Computed values

At the r²SCAN + spin-orbit coupling level, BaMgGe [P4/nmm] (remark: The undoped crystal's own electrons and holes change the coefficient by 10 μV/K or more up to 10²⁰ per cm³ at 300 K, up to 10²⁰ at 600 K and up to 10²¹ at 900 K, and the second set's often at heavier doping and lower temperature too. Those values hang on the overlap, and on giving electrons and holes the same relaxation time. r2SCAN can close a real gap. HSE06 gives these bands no gap) shows an intrinsic conductivity normalised by the relaxation time τ at 300 K of 25 ×10¹⁸ per Ω m s, an intrinsic conductivity normalised by the relaxation time τ at 600 K of 26 ×10¹⁸ per Ω m s and an intrinsic conductivity normalised by the relaxation time τ at 900 K of 28 ×10¹⁸ per Ω m s. At the r²SCAN+rVV10 level, SrAu2O4 [P42/mmc] shows a bulk modulus K of 61 GPa. According to r²SCAN+rVV10 shifted to the HSE06 gap, K₂HfCl₈ [C2/m, #12] has a n(0) of 1.70, an electronic part of the relative permittivity (εel) of 2.88, a refractive index at a wavelength of 589 nm of 1.73, an optical anisotropy Δn in the long-wavelength limit of 0.240, a 589 nm birefringence of 0.283 and an Abbe value of 25. According to r²SCANh, DyNiSb [F-43m] (on the r2SCAN structure) (remark: 4f levels left out) has a calculated band-gap energy of 0.7 eV. As measured, DyNiSb (F-43m) has a band gap of 0.13 eV (quoted experiment).